DFT results

[DFT (r2SCAN)] CePa2O7 (R-3m, No. 166): hull distance = 0.0 meV per atom, energy of cohesion = 7.47 eV/atom, crystallographic density Dx = 8.76 g/cc, DFT+SOC formation energy = -3.829 eV/atom
[DFT (r2SCAN)] AgMnNpS4 (Imma, No. 74): ⟨V_Bader⟩(Ag) = 21.8 Å^3, ⟨V_Bader⟩(Mn) = 10.5 Å^3, ⟨V_Bader⟩(Np) = 19.0 Å^3, ⟨V_Bader⟩(S) = 25.6 Å^3
[DFT (r2SCAN)] monoclinic zirconia, Ge–Sc complex (Ge_{Zr}–Sc_{Zr}): acceptor ionization energy (0/-1) = 0.33 eV, transition level (-1/-3) above Ev = 3.18 eV
[DFT (r2SCAN)] Cu3AsSe4 (P-43m, No. 215): enthalpy of formation = -0.18 eV/atom; vs measured: Cu3AsSe4 (I-42m): formation enthalpy = -150 kJ/mol (at 298 K, by electromotive force measurements)
[hybrid DFT (HSE06)] ordered Mg0.2Cd0.8BeSe1.5S0.5 (Pc, No. 7): calculated direct gap Eg^dir = 3.14 eV, calculated band-gap energy (incl. SOC) = 3.04 eV
[hybrid DFT (HSE06)] 2H-silicon carbide (P6_3mc, No. 186), +2.4% biaxial strain in the (11-20) plane, other dimensions held: calculated minimum direct energy gap = 5.090 eV; vs measured: unstrained SiC (3C, F-43m): smallest direct gap = 6.0 eV (298 K)
[r2SCAN with HSE06 band edges] KZn4P3 (R-3m, No. 166), P-on-Zn antisite, site 6c at 0 0 0.41 (remark: further charges may be stable): emission FWHM at room temperature for electron capture in charge state +3 = 0.34 eV
[DFT (r2SCAN)] hexagonal monocalcium aluminate, at 300 K: κL,a = 2.5 W m-1 K-1, κL along b = 2.5 W m-1 K-1, c-axis lattice thermal conductivity = 2.6 W m-1 K-1
[r2SCAN shifted to the HSE06 gap] AgAlS2 (R-3m): static refractive index n(0) = 2.49, electronic contribution to the dielectric constant = 6.20, n(589 nm) = 2.64, zero-frequency electronic birefringence Δn(0) = 0.213, birefringence at 589 nm = 0.226, νd = 13; vs measured: AgAlS2 (chalcopyrite, I-42d): refractive index = 2.3
[MN15-L] Mo2CrRhN (P4/mmm) (remark: doubtful): magnetic moment = 0.19 μ_B/atom
[DFT (r2SCAN)] Ag2MnGeS4 (I-4), (101) surface: surface energy = 0.45 J m-2
[r2SCAN+rVV10] Mo (110)/MoN-terminated MoN (11−20) (δ-MoN structure): work of separation W_sep = 4.55 J m-2, work of adhesion (lesser of the work of separation and twice the metal surface energy) = 4.55 J m-2, equilibrium contact angle = 70 deg, separation between the metal and substrate slabs = 1.78 angstrom
[optB88-vdW] Sr2Fe2CP2 (C2/m, No. 12): N(E) within ~0.2 eV of EF = 0.573 states/eV per atom
[r2SCAN+rVV10] monolayer WS2 on Ca2N: unrelaxed work of adhesion = 1.40 J m-2, sheet-to-surface distance = 2.59 angstrom, work function Φ of the contact = 3.57 eV, change in E_vac after adding the 2D layer = 0.817 eV
[r2SCAN+rVV10] Cs3Ag2PuCl8 (C2/m): local magnetic moment on Pu = 4.68 Bohr magnetons
[DFT (r2SCAN)] SnCSi (Imm2, No. 44), +2.4% biaxial strain in the (001) plane, other dimensions held: lowest ω_opt(Γ) (< 0 if imaginary) = 93.76 cm⁻¹